Ta5Nb4Mo [P4/mmm] by r2SCAN meta-GGA -> shear elastic modulus 50.2 GPa, Young's modulus E 139 GPa, ν 0.38, D_calc 12.8 g/cm3, bulk modulus 197 GPa, A^U 0.20
ZnCo2F6 [P-31m] by HSE06 hybrid DFT -> calculated electronic band gap 4.67 eV
PbSbO2Br [Cmcm] by HSE06 hybrid DFT -> calculated electronic band gap 2.83 eV; vs lab value: PbSbO2Br (alloy, I4/mmm): band gap = 2.67 eV (UV/Vis diffuse reflectance)
Y2Cr2Ge2C [C2/m] by r2SCAN meta-GGA -> mean-field estimate of the ordering temperature 1880 K, spin-wave bandwidth 649 meV, max. magnon speed 110 km s⁻¹
Ga3Al2N2P3 [I-4m2] by r2SCAN meta-GGA -> V/N 16.0 Å3/atom
Cu2InGaTe2Se2 [C2], point defect Mg_Ga by HSE06 hybrid DFT -> acceptor level (0/−) above E_v 0.03 eV, acceptor level (0/−) below E_c 0.94 eV
Zr2Hf4TaMoGe4 [I4mm] by PET-OMAD-S (machine-learned potential) -> bulk modulus B 132 GPa
ZrAgZn2 [P4/mmm] by TM (remark: doubtful) -> average band velocity magnitude at E_F 3.471 10⁵ m/s